Calculated properties

[r²SCAN] Ba3Pb2(BO3)3Br (space group C2221): distance between the nearest boron and oxygen atoms = 1.38 Å, distance between the nearest lead and oxygen atoms = 2.30 Å, distance between the nearest barium and oxygen atoms = 2.63 Å, distance between the nearest lead and bromine atoms = 3.19 Å
[r²SCAN+rVV10] hafnium gallium zirconium oxide glass (Hf₀.₆₇Ga₀.₂₇Zr₀.₀₆O₁.₈₆₅) (remark: a learned potential made the glass; this method failed its lab check; its conductivities tend to be low): Allen-Feldman thermal conductivity at 600 K = 0.981 W/m-K
[MS0] orthorhombic Hg₂Mg₂STe₂Se (space group Amm2, #38): ΔEf = -0.69 eV/atom
[PBEsol] monoclinic Cs₂SnF₂Br₄ (space group C2/m, #12): me* = 0.61 m_0
[r²SCAN with HSE06 band edges] ZnAl2O4 spinel (space group Fd-3m), In on Zn's site, in the growth that favours it most (remark: further charges may be stable): formation energy in the +1 charge state with the Fermi level at the valence band maximum = -2.82 eV, formation energy in the -1 charge state with the Fermi level at the valence band maximum = 8.71 eV
[r²SCAN+rVV10] orthorhombic SiH₂Se (space group Pnna, #52): EFG Vzz (Si) = -4.97 ×10²¹ V/m², Si-site field-gradient asymmetry parameter = 0.86, EFG Vzz (H) = 1.38 ×10²¹ V/m², H-site field-gradient asymmetry parameter = 0.02, unsigned quadrupole coupling constant (QCC) of H = 0.095 MHz, H NQR frequency ν_NQR (highest line) = 0.072 MHz
[r²SCAN] Ca2GaGeN (space group P21/m): unsigned quadrupole coupling constant (QCC) of Ge = 7.76 MHz, Ge NQR frequency ν_NQR (highest line) = 1.29 MHz, EFG Vzz (N) = 2.10 ×10²¹ V/m², N-site field-gradient asymmetry parameter = 0.85, unsigned quadrupole coupling constant (QCC) of N = 1.04 MHz, N NQR frequency ν_NQR (highest line) = 0.998 MHz
[r²SCAN+rVV10 with HSE06 band edges] triclinic Rb₃Pr₃P₄S₁₆ (space group P1̄, #2), nitrogen at the sulfur position, Wyckoff site 2i, x = 0.45, y = 0.1, z = 0.38 (remark: further charges may be stable): FWHM at 300 K of the luminescence from electron capture by a centre of charge 0 = 0.56 eV
[r²SCAN+U] monoclinic MgFeCr₄O₈ (space group Cm, #8): single-crystal elastic constant C11 = 293 GPa, single-crystal elastic constant C12 = 138 GPa, single-crystal elastic constant C13 = 130 GPa, single-crystal elastic constant C22 = 310 GPa, single-crystal elastic constant C23 = 128 GPa, single-crystal elastic constant C33 = 319 GPa
[r²SCAN] hexagonal Zr₄SiC₃ (space group P6₃/mmc, #194): density ρ = 6.06 g/cm³, energy above the convex hull of competing phases = 54 meV/atom, cohesive energy of the solid = 7.23 eV/atom, density of states at the Fermi level = 0.24 per eV per atom
[r²SCAN+U+rVV10] rhombohedral Na₃Tl₃VI₈ (space group R3̄m, #166): largest sphere-integrated spin magnetisation = 2.73 Bohr magnetons
[r²SCAN+D3(BJ)] ScICl (space group P1), +0.75% biaxial strain in the (001) plane: total energy per atom referenced to zero strain = 0.532 meV/atom, mean in-plane stress (negative in compression) = 0.532 GPa
[r²SCAN+rVV10 with HSE06 band edges] stibioclaudetite (SbAsO₃), fluorine at the oxygen position, 4e position (0.02, 0.59, 0.67), grown under conditions most conducive to this defect: formation energy for EF in the middle of the band gap = 0.87 eV
[r²SCAN+U] hexagonal Ag₅Co₃F₁₂ (space group P6̄2m, #189): shear modulus G = 18.0 GPa, tensile modulus = 49.6 GPa, Poisson's ratio = 0.38, density ρ = 5.87 g/cm³, bulk modulus (K) = 67.2 GPa, elastic anisotropy (universal index) = 0.15
[DD-RSH-CAM] BaZnO2 (space group P3121), Li on Zn's site (remark: further charges may be stable): (+1/-1) charge transition level above the VBM = 1.67 eV, (+1/-1) charge transition level below the CBM = 3.77 eV
[r²SCAN] Sr2AgIn4Al3 (space group P-4m2): CIE 1976 lightness = 82, a* value = -1, b* (CIELAB color) = -3, chroma (C*ab) = 3
[SevenNet-0 (machine-learned potential)] inverse Heusler Mn₂CoGe, -0.75% biaxial strain parallel to (001): V/N = 11.7 A^3/atom
[r²SCAN+rVV10 shifted to the HSE06 gap] C12H8CuMo3N4O11 (space group P-1): principal refractive index at 589 nm (16° from b) = 1.80, index of refraction at 589 nm approximately perpendicular to the bc-plane = 2.02, refractive index at 589 nm at 8° to the c axis = 2.09
[r²SCAN] Ti3Cu5ZnIn (space group R3m) (remark: the magnetic order is undecided): net spin moment = 0.00 μB/atom
[r²SCAN] α-Dy₂S₃: bulk modulus K = 87 GPa
[r²SCAN+rVV10] triclinic CsUH₂Cl₈ (space group P1̄, #2): net spin moment = 0.08 μB/atom
[r²SCAN+rVV10] Tl2Ag2GeTe4 (space group Fmm2): number of electrons in occupied 6s states per Tl atom = 1.9, normalized first moment of the occupied Tl 6s projected density of states about the VBM = -5.16 eV, number of electrons in occupied 6p states per Tl atom = 1.1, number of electrons in occupied 4d states per Ag atom = 9.9, normalized first moment of the occupied Ag 4d projected density of states about the VBM = -4.24 eV, number of electrons in occupied 4s states per Ge atom = 1.4
[r²SCAN with HSE06 band edges] Li4WO5 (space group P-1), Tb on Li's site, site 2i at 0.07 0.19 0.7 (remark: further charges may be stable): zero-phonon line (ZPL) for hole capture at q = +1 = 3.53 eV, relaxation energy for hole capture in charge state +1 = 1.16 eV, avg. phonon energy (h⁺ capture at q = +1) = 74 meV, HR factor S, lower limit (h⁺ capture, charge state +1) = 15.7, ΔEb (classical, nonradiative hole capture, q = +1) = 1.21 eV, emission peak energy for radiative hole capture in charge state +1 = 2.37 eV
[HSE06] monoclinic AlCrCl₆ (space group C2, #5): computed band gap = 3.98 eV
[HSE06] C (space group Fd-3m), Cu on C's site: (+2/+1) charge transition level above the VBM = 0.03 eV, (+2/+1) charge transition level below the CBM = 5.28 eV, (+1/0) charge transition level above the VBM = 1.25 eV, (+1/0) charge transition level below the CBM = 4.05 eV, (0/-1) charge transition level above the VBM = 2.36 eV, (0/-1) charge transition level below the CBM = 2.94 eV
[PBE+D3] tetragonal HgCl (space group I4/mmm, #139): V/N = 27.8 A^3/atom; vs measured: volume 27.35 Å³/atom (diffraction)
[PBEsol] trigonal La₃Y₂LuO₉ (space group P3m1, #156), -0.75% biaxial strain parallel to (101̄0): computed minimum vertical band gap = 3.463 eV
[r²SCAN with HSE06 band edges] double perovskite Sr₂YTaO₆, fluorine at the oxygen position, site multiplicity 4, Wyckoff letter e, coordinates 0.18 0.02 0.27 (remark: further charges may be stable): free-to-bound emission linewidth at 300 K (hole capture in charge state 0) = 0.71 eV
[r²SCAN] cubic ScZrCo₂ (space group Fm3̄m, #225): reflectance at a wavelength of 450 nm = 53 %, reflectance at a wavelength of 550 nm = 47 %, reflectance at a wavelength of 633 nm = 45 %, reflectance at a wavelength of 650 nm = 45 %
[r²SCAN+D3(BJ)] tetragonal Rb₄SSe (space group P4/mmm, #123), (101)-oriented surface, 13.5 Å thick layer: surface EA = 0.83 eV
[PBEsol] rhombohedral BaAl₂TiO₆ (space group R32, #155): V/N = 10.6 A^3/atom
[r²SCAN+U] orthorhombic MnMoO₄ (space group Cmcm, #63): splitting between the top valence band and the next same-spin band = 0.00 eV